According to SevenNet-l3i5 (machine-learned potential), Ba2SrRuO6 (space group I4/m, no. 87) (remark: not the ground state) has a lowest zone-center optical phonon frequency (negative if imaginary) of 23.65 cm-1.
At the r2SCAN level, SrLa2Ni4Ga2 (space group C2/m) shows an Im ε_inter at ħω = 0.5 eV of 71, an Im ε_inter at ħω = 0.75 eV of 49, an Im ε_inter at ħω = 1 eV of 36, an Im ε_inter at ħω = 1.25 eV of 24, an Im ε_inter at ħω = 1.5 eV of 19 and an Im ε_inter at ħω = 2 eV of 18.
According to derived from AMSET without the carriers' screening of phonons (r2SCAN's bands fitted to HSE06's, with spin-orbit coupling), and from the phonons' Boltzmann equation (r2SCAN), Cd2SeS (space group Pna21, no. 33) (temperature: 300) has a ZT_max (n-type, T = 600 K, κ_ph scaled from 300 K) of 0.072.
According to WC, HfGeO4 (hafnium germanate) (space group Cmmm, no. 65) ((100)-plane biaxial strain: -2.4%) has a volume of 10.7 Å³ per atom. Measurements on unstrained HfGeO4 (I41/a) find a volume of 10.34 Å³/atom (diffraction).
At the r2SCAN+rVV10 level, Ba2CuAuSb2 (space group P-6m2, no. 187) shows a volume-specific absorption cross-section σ_abs/V of a small sphere in H₂O (400–700 nm) of 15 μm²/μm³ and a volume-specific absorption cross-section σ_abs/V of a small sphere in H₂O (700–1350 nm) of 1.5 μm²/μm³.
According to r2SCAN, Sc3NiIr2Sn3 (space group P-62m) has a 3d-projected local density of states at the Fermi level per eV per scandium atom of 0.23, a 3d-projected local density of states at the Fermi level per eV per nickel atom of 0.10, a 5d-projected local density of states at the Fermi level per eV per iridium atom of 0.16, a 5s-projected local density of states at the Fermi level per eV per tin atom of 0.007 and a 5p-projected local density of states at the Fermi level per eV per tin atom of 0.14.
At the r2SCAN level, the (010) surface of Zr5Mo (space group C2/m) shows a work function of 4.00 eV.
At the r2SCAN+rVV10 level, Ag2CdSnS4 (space group Pmn21) shows an RMS atomic displacement (Sn, a axis, 298 K) of 0.118 Å, an rms vibrational amplitude of Sn in the b direction at 298 K of 0.124 Å, an rms thermal displacement of Sn atoms parallel to c at 298 K of 0.121 Å, an RMS atomic displacement (S, a axis, 298 K) of 0.151 Å, an rms vibrational amplitude of S in the b direction at 298 K of 0.140 Å and an rms thermal displacement of S atoms parallel to c at 298 K of 0.141 Å.
At the EAM (force field) level, TaCo4Cu (space group F-43m) (+3% biaxial strain in the (001) plane) shows a volume of 12.7 Å³ per atom.
According to r2SCAN, TaV2Mo3 (space group P4/mmm, no. 123) has a 5d orbital population per Ta atom (occupied states) of 3.9, a Ta 5d-band center vs. E_F (occupied states) of -2.23 eV, a 3d orbital population per V atom (occupied states) of 3.8, a V 3d-band center vs. E_F (occupied states) of -1.52 eV, a 4d orbital population per Mo atom (occupied states) of 5.4 and a Mo 4d-band center vs. E_F (occupied states) of -2.07 eV.
According to HSE06, C7H6O4 (space group P-1, no. 2) has a calculated E_gap of 3.36 eV.
At the r2SCAN level, ZnHfO3 (space group I4/mcm) shows a volume of 12.1 Å³ per atom.
According to PBEsol, In3GaS4 (space group Cmcm, no. 63) has a formation enthalpy of -0.51 eV per atom.
According to r2SCAN, K3Ag2MgF9 (space group P4/mmm) has a plasma frequency ω_p of 2.35 eV, a v_F,rms of 3.87 ×10⁵ m/s, an electrical resistivity times electron MFP of 38.3 ×10⁻¹⁶ Ω m², a lowest Drude plasma frequency of 0.08 eV, a maximum Drude plasma frequency of 2.88 eV and a resistivity–mean free path product along the best axis of 25.5 ×10⁻¹⁶ Ω m².
At the r2SCAN+U level, perovskite samarium orthochromite shows a ρ of 7.34 g/cm^3 and a formation energy with respect to competing phases of -99 meV/atom. As measured, it has a density of 7.352 g/cm³ (perovskite, from unit-cell volume).
At the r2SCAN level, Sc4Rh2PdCu (space group R-3m, no. 166) shows a 3d orbital population per Sc atom (occupied states) of 1.8, a Sc 3d-band center vs. E_F (occupied states) of -2.43 eV, a 4d orbital population per Rh atom (occupied states) of 8.4, a Rh 4d-band center vs. E_F (occupied states) of -2.79 eV, a 4d orbital population per Pd atom (occupied states) of 9.3 and a Pd 4d-band center vs. E_F (occupied states) of -3.91 eV.